Calculated properties

Calculations on Mn3SeS2 (space group P-62m) with DFT (r2SCAN) yield an E_form of -1.03 eV per atom.
With PET-OMAD-S (machine-learned potential), we obtain for Mo₂AsP (space group P6̄m2) a minimum optical phonon frequency ω_min at the Γ point (imaginary modes negative) of 181.3 cm⁻¹.
With the Bethe-Salpeter equation (on r2SCAN's bands), we obtain for K2TlF3 (space group I4/mmm) a Bethe-Salpeter binding energy Eb of the first singlet exciton of 0.882 eV, an energy of the first bright exciton relative to the lowest singlet exciton of 0.000 meV, a total oscillator strength of the first bright excitonic transition of 3.20 per nm³ and a ΔEST of 286.6 meV.
Calculations on Ni₂BeGe₂ (space group P3̄m1) with DFT (r2SCAN) yield a mean atomic volume of 12.4 A^3/atom.
With r2SCAN+U, we obtain for double perovskite Ba₂NiWO₆ a D_calc of 7.70 g/cm3 and an energy above the convex hull of competing phases of -31 meV per atom.
With PET-OMAD-S (machine-learned potential), we obtain for cubic BP ([111] axis strained uniaxially by +0.5%) a mean atomic volume of 11.6 A^3/atom. Experiment gives unstrained BP (F-43m) a volume of 11.68 Å³/atom (diffraction).
With linear response in PBEsol, we obtain for Sc2TcRh (space group Fm-3m) an electron-phonon coupling parameter λel-ph of 0.44.
With DFT (r2SCAN), we obtain for Pb₂GeF₈ (space group C2/m) an ion-clamped dielectric constant (r²SCAN) of 2.67.
Calculations on HoCuSnCl₆ (space group R3) with hybrid DFT (HSE06) (remark: 4f levels left out) yield a calculated smallest direct gap of 4.00 eV.
With r2SCAN+D3(BJ), we obtain for a 2D form of Bi₃SbTe₆ (space group Pm) (layer count 1) a cleavage energy of 0.32 J m-2.
With DFT (PBEsol), we obtain for Be (space group P63/mmc) (at 5 GPa) a minimum optical phonon frequency ω_min at the Γ point (imaginary modes negative) of 483.9 cm⁻¹, a ρph(300 K) along c of 3.782 uOhm cm, an electron-phonon coupling parameter of 0.158 and a 300 K electron mean free path of 69.79 nm. As measured, Be (P63/mmc) at ambient pressure has a resistivity of 3.58 μΩ cm (single crystal, along c, at standard temperature) and an electron–phonon coupling constant of 0.23 (by McMillan's formula).
With DFT (PBEsol), we obtain for CsO (space group Immm) (ε_biax = -1.2% in the (001) plane) a minimum optical phonon frequency ω_min at the Γ point (imaginary modes negative) of 72.54 cm⁻¹.
With PET-OMat-S (machine-learned potential), we obtain for γ-TiAl (space group P4/mmm) (+2% uniaxial strain along [110]) a mean atomic volume of 16.3 A^3/atom.
Calculations on V₂C (space group P3̄m1) with DFT (r2SCAN) yield a mean atomic volume of 10.8 A^3/atom. In experiments on V2C (Pbcn), the volume is 10.99 Å³/atom (diffraction).
With DFT (r2SCAN), we obtain for BaCu₄S₃ (space group Cmcm) an ion-clamped dielectric constant of 9.18, a min ω_opt(Γ) of -19 cm⁻¹ and a maximum zone-center phonon frequency with LO-TO splitting of 321 cm⁻¹.
With DFT (r2SCAN), we obtain for Ti₃Rh₉Pt₆H₂ (space group C2) a mean atomic volume of 13.3 A^3/atom.
Calculations on CsNb₉S₁₈ (space group P6̄m2) with DFT (r2SCAN) yield a mean atomic volume of 28.8 A^3/atom.
Calculations on KZnPO4 (space group P63) with DFT (r2SCAN) yield a net spin moment of 0.00 μB per atom.
With DFT (r2SCAN), we obtain for Mg₃Pb (space group Pm3̄m) an E_form of -0.09 eV per atom.
Calculations on double perovskite Ba₂ScTaO₆ with hybrid DFT (HSE06) yield a calculated smallest direct gap of 4.70 eV, a D_calc of 7.13 g/cm3 and an energy above the convex hull of competing phases of -88 meV per atom. Experiment gives Ba2ScTaO6 (Fm-3m) a band gap of 4.66 eV (powder, diffuse reflectance).
Calculations on VNbCB (space group P3m1) (in the VNbCN lattice) with DFT (PBE) yield a N(E) within ~0.2 eV of EF of 0.500 states/eV per atom and an avg. Fermi velocity vF of 4.095 10⁵ m/s.
With DFT (PBE), we obtain for Eu₂OsIr₃Si₄ (space group P4̄m2) a D_calc of 11.33 g/cm3, an energy above the convex hull of competing phases of -11 meV per atom, a cohesive energy per atom of 6.14 eV per atom and a total density of states (TDOS) at EF of 0.59 per eV per atom.
With DFT (r2SCAN), we obtain for Ni₃Sb (space group Pmmn) a mean atomic volume of 12.5 A^3/atom. Experimentally, it has a volume of 13.02 Å³/atom (diffraction).
Calculations on Pd3F8 (space group C2/m) with a test of r2SCAN's magnetic order (no splitting calculated) yield a mean altermagnetic spin-splitting energy calculated with the HSE06 hybrid functional of 0.000 eV.